{"compound": "Sr₆SSe₃Te₂", "space_group": "C2/m, no. 12", "method": "PBEsol", "directional harmonic mean hole mass ⟨1/mh*⟩⁻¹ [m0]": 0.394, "Hill shear modulus [GPa]": 26.78, "aggregate Young's modulus Y (VRH) [GPa]": 66.32, "maximum phonon frequency at Γ (simulation cell) [cm^-1]": 182.9, "ν (Hill average)": 0.238, "polycrystalline longitudinal sound velocity [km/s]": 4.097}
{"compound": "non-crystalline InGaZnO₄", "system": "substitutional Ru impurity at the In site (Ru_{In})", "method": "HSE06", "remark": "this method failed its lab check; a learned potential made the glass", "σ[ε(+3/+2)] over sites, level referenced to the VBM [eV]": 0.44, "σ[ε(+2/+1)] over sites, level referenced to the VBM [eV]": 0.22, "σ[ε(+1/0)] over sites, level referenced to the VBM [eV]": 0.12}
{"compound": "Rb₅AuO₂Te", "space_group": "P4/mmm, no. 123", "method": "r2SCAN+rVV10", "bulk modulus B0 [GPa]": 24}
{"compound": "C26H36Br2N4O6", "space_group": "P-1", "method": "HSE06", "computed E_gap [eV]": 4.06}
{"compound": "bismuth sulfide", "space_group": "C2/m, no. 12", "method": "r2SCAN+rVV10", "E_form [eV atom⁻¹]": -0.42, "experimental value": "Bi2S3 (Pnma): formation enthalpy -143.1 kJ/mol (298 K, tabulated standard enthalpy of formation)"}
{"compound": "Tl(0001)/rock salt-structured LiF(001) interface", "method": "r2SCAN+rVV10", "remark": "this method failed a lab check: a work of adhesion's change between two substrates", "work of separation [J m-2]": 0.290, "metal–substrate work of adhesion Wa (not exceeding 2σ_metal) [J m-2]": 0.286, "contact angle θ [degrees]": 113}
{"compound": "Cu₂HgSnTeS₃", "space_group": "Cm, no. 8", "system": "300 K", "method": "r2SCAN", "a-axis lattice thermal conductivity of a single 100 nm grain [W/mK]": 0.98, "phonon thermal conductivity in the b direction inside one 100 nm grain [W/mK]": 1.1, "κL along c in a single 100 nm grain [W/mK]": 0.83}
{"compound": "In₄SbAsBi₂", "space_group": "I4̄, no. 82", "method": "MACE-MPA-0 (machine-learned potential)", "bulk modulus B0 [GPa]": 38}
{"compound": "InGaTeSe", "space_group": "R3m, no. 160", "method": "r2SCAN", "computed E_gap [eV]": 1.07}
{"compound": "4H-silicon carbide", "space_group": "P6₃mc, no. 186", "system": "complex of a Si-site vacancy and a substitutional Cl impurity at the C site (V_{Si}–Cl_{C})", "method": "r2SCAN", "remark": "v_Si can rearrange into a lower defect", "binding energy Eb (Cl_{C} (q = +3) + V_{Si} (q = -1) → (Cl_{C}–V_{Si}) (q = +2), > 0 is attractive) [eV]": 4.54, "binding energy Eb (Cl_{C} (q = +2) + V_{Si} (q = -1) → (Cl_{C}–V_{Si}) (q = +1), > 0 is attractive) [eV]": 5.44, "binding energy Eb (Cl_{C} (q = +1) + V_{Si} (q = -1) → (Cl_{C}–V_{Si}) (q = 0), > 0 is attractive) [eV]": 6.06, "binding energy Eb (Cl_{C} (q = +1) + V_{Si} (q = -2) → (Cl_{C}–V_{Si}) (q = -1), > 0 is attractive) [eV]": 6.52}
{"compound": "ScHfMo₄", "space_group": "F4̄3m, no. 216", "method": "optB88-vdW", "DOS near EF (about ±0.2 eV) [states/eV per atom]": 0.771, "Hill shear modulus [GPa]": 56.82, "aggregate Young's modulus Y (VRH) [GPa]": 154.5, "C11 [GPa]": 241.6, "C12 [GPa]": 154.8, "C44 [GPa]": 68.07}
{"compound": "ReRh₂", "space_group": "Cmcm, no. 63", "system": "under biaxial strain of +2% in the (010) plane", "method": "r2SCAN", "DOS near EF (about ±0.2 eV) [states/eV per atom]": 0.638, "ΔE vs. the undeformed cell [meV atom⁻¹]": 21.90, "direction-averaged in-plane stress σip (positive for tension) [GPa]": 12.11}
{"compound": "wurtzite beryllium selenide", "system": "self-trapped hole polaron", "method": "r2SCAN", "remark": "no self-trapped carrier was found", "self-trapping energy EST [eV]": 0.00}
{"compound": "C₁₄H₈CuN₄S₂", "space_group": "C2/c, no. 15", "method": "r2SCAN+rVV10", "n(Cu 3d) per atom summed over filled states": 9.2, "copper 3d band centre (filled states only, valence band top at zero) [eV]": -2.80, "n(C 2p) per atom summed over filled states": 2.5, "carbon 2p band centre (filled states only, valence band top at zero) [eV]": -5.35, "n(N 2p) per atom summed over filled states": 3.6, "nitrogen 2p band centre (filled states only, valence band top at zero) [eV]": -4.62}
{"compound": "Ca₃AlP₃", "space_group": "Pnma, no. 62", "system": "antisite Al on the P sublattice (Al_{P}), Wyck. 4c, x/a = 0.04, y/b = 0.25, z/c = 0.35", "method": "r2SCAN with HSE06 band edges", "emission linewidth at 300 K for hole capture by the -1 charge state [eV]": 0.31}
{"compound": "LaAg₂SbSe₄", "space_group": "Imma, no. 74", "method": "r2SCAN+rVV10 shifted to the HSE06 gap", "computed absorption edge offset above Eg [eV]": 0.86, "direct absorption onset at α = 10 μm⁻¹ [eV]": 1.87, "direct absorption coefficient at 589 nm [per μm]": 27, "limiting efficiency of a 0.5-micrometre-thick solar cell based on the direct absorption spectrum [%]": 9.4}
{"compound": "Ra₂PdAmO₆", "space_group": "Fm3̄m, no. 225", "method": "HSE06", "computed E_gap [eV]": 1.07}
{"compound": "PdSe₂(001)/CuInS₂(101) heterojunction", "method": "r2SCAN+rVV10 with HSE06 band edges", "VBM of PdSe₂ relative to CuInS₂ [eV]": 0.693}
{"compound": "CsTbP₄O₁₂", "space_group": "P2₁, no. 4", "method": "r2SCAN", "average Cs Bader charge [e]": 0.93, "average Tb Bader charge [e]": 2.40, "average P Bader charge [e]": 3.87, "average O Bader charge [e]": -1.57}
{"compound": "SnGeSi₄N₈", "space_group": "Pm, no. 6", "method": "PBEsol", "estimated Vickers hardness (empirical correlation) [GPa]": 12.42, "polycrystalline longitudinal sound velocity [km/s]": 8.554, "S-wave velocity of the polycrystalline material [km/s]": 4.416, "ΘD (elastic) [K]": 648.5}
{"compound": "BaMgB2O5", "space_group": "C2", "system": "+0.5% biaxial strain in the (100) plane", "method": "r2SCAN", "computed E_gap [eV]": 5.01}
{"compound": "wurtzite gallium nitride", "system": "complex of a substitutional S impurity at the N site and a substitutional Al impurity at the Ga site (S_{N}–Al_{Ga})", "method": "HSE06", "binding energy Eb (p-type limit, EF = Ev, > 0 is attractive) [eV]": -0.07, "binding energy Eb (EF = Ev + Eg/2, > 0 is attractive) [eV]": -0.07, "binding energy Eb (n-type limit, EF = Ec, > 0 is attractive) [eV]": -0.07, "binding energy Eb (neutral defects, > 0 is attractive) [eV]": -0.07}
{"compound": "ZnPdF6", "space_group": "R-3", "system": "Li on Zn's site", "method": "r2SCAN with HSE06 band edges", "remark": "further charges may be stable", "acceptor ionization energy (0/-) [eV]": 1.12, "transition level ε(0/-) measured down from the CBM [eV]": 2.75}
{"compound": "olivine-type lithium magnesium phosphate", "method": "HSE06+D3", "static dielectric constant": 6.9, "experimental value": "static permittivity 6.4 (ceramic, microwave, sintered at 950 C for 2 h)"}